Computed values

amorphous In59Zn41 oxide | r²SCAN+rVV10 (remark: a learned potential made the glass) | high-frequency relative permittivity (ε∞) 4.54 | static dielectric constant ε0 15.7
orthorhombic Ba4CaCu2O9C (Amm2), neutral O monovacancy (V_O), site 2a at 0 0 0.53, O-rich | r²SCAN | formation energy without structural relaxation 3.88 eV | ΔM_tot 0.0 μB
orthorhombic ordered Ta0.5Nb0.5As (Imm2), neutral As monovacancy (V_As) (next to 2 Nb and 4 Ta), under -2.4% of biaxial strain in the (001) plane ({001} on the underlying tetragonal axes), 36-atom cell | PBEsol | average displacement of first-nearest-neighbor atoms away from the defect site -0.034 angstrom | largest displacement of a host atom 0.058 angstrom
orthorhombic ordered Mg1.5Zn0.5Ga (Cmmm) | r²SCAN | wavelength at the reflectance minimum 640 nm | R at the reflectance dip 66 %
skippenite (Bi2Se2Te) (R-3m) | rev-vdW-DF2 | atomic volume 31 Å³/atom [lab value: volume 29.43 Å³/atom (diffraction)]
monoclinic MgLiKO2 (C2/m) | PBEsol | compression modulus 59 GPa
cubic ordered Cd0.25Zn0.75Se (P-43m), Li substituting for Cd (Li_Cd) | r²SCAN with HSE06 band edges (remark: further charges may be stable) | zero-phonon line (ZPL) for electron capture at q = 0 1.94 eV | dFC (electron capture, initial charge state 0) 0.46 eV | average phonon energy ⟨ħω⟩ for electron trapping at a defect of charge 0 24 meV | lower limit of the Huang-Rhys parameter for electron capture at q = 0 19.1 | classical activation energy for non-radiative electron capture by a centre of charge 0 1.20 eV | emission peak energy for radiative electron capture in charge state 0 1.48 eV
trigonal BiPb2 (P-3m1) | optB86b-vdW | E_f 0.0 eV atom⁻¹
rhombohedral GaNb2C (R-3m) | r²SCAN | second-order elastic constant C11 315 GPa | second-order elastic constant C12 96.6 GPa | second-order elastic constant C13 123 GPa | second-order elastic constant C33 269 GPa | second-order elastic constant C44 57.3 GPa | second-order elastic constant C14 15.5 GPa
orthorhombic ScSr3As3 (Pnma) | r²SCAN+rVV10 | compression modulus 43 GPa
orthorhombic CuGd2O4 (Cmce) | r²SCAN shifted to the HSE06 gap | direct optical absorption onset E_onset at 1 μm⁻¹ 3.24 eV | theoretical energy difference ΔE (absorption onset minus band gap) 0.62 eV | direct optical absorption onset E_onset at 10 μm⁻¹ 3.28 eV | direct optical absorption coefficient α at λ = 589 nm 0.00 per μm | ideal solar cell efficiency η (thickness L = 0.5 μm, direct absorption) 2.1 %
tetragonal Sn4Sr12N3 (P4/mmm), Mössbauer hyperfine parameters of 119Sn | r²SCAN | average isomer shift relative to CaSnO3 or SnO2 1.88 mm/s